Calculated properties

- Hg<sub>4</sub>Te<sub>3</sub>S [P-43m]: PBE0 calculated band gap E<sub>g</sub> 0.00 eV
- rock salt CsF [Fm-3m], at a pressure of 6 GPa: LDA calculated band gap E<sub>g</sub> 5.08 eV; vs experimental value: CsF (rocksalt, Fm-3m) at ambient pressure: band gap = 9.9 eV
- AuAgBr<sub>2</sub> [Pccm]: HSE06+D3 calculated band gap E<sub>g</sub> 2.40 eV
- beta-ZrNCl: HSE06 with spin-orbit coupling calculated band gap E<sub>g</sub> 2.73 eV; vs experimental value: band gap = 3.0 eV
- ScAc<sub>2</sub>LuO<sub>6</sub> [C2/m]: HSE06 calculated band gap E<sub>g</sub> 3.69 eV
- Nb<sub>2</sub>Ca<sub>2</sub>O<sub>7</sub> [Fd-3m]: r2SCAN calculated band gap E<sub>g</sub> 1.98 eV; vs experimental value: Nb2Ca2O7 (phase not stated): band gap = 4.3 eV (powder)
- CuAgBr2 [P4/mmm]: HSEsol calculated band gap E<sub>g</sub> 1.65 eV
- SnKP [P3m1]: HSE06 calculated band gap E<sub>g</sub> 1.51 eV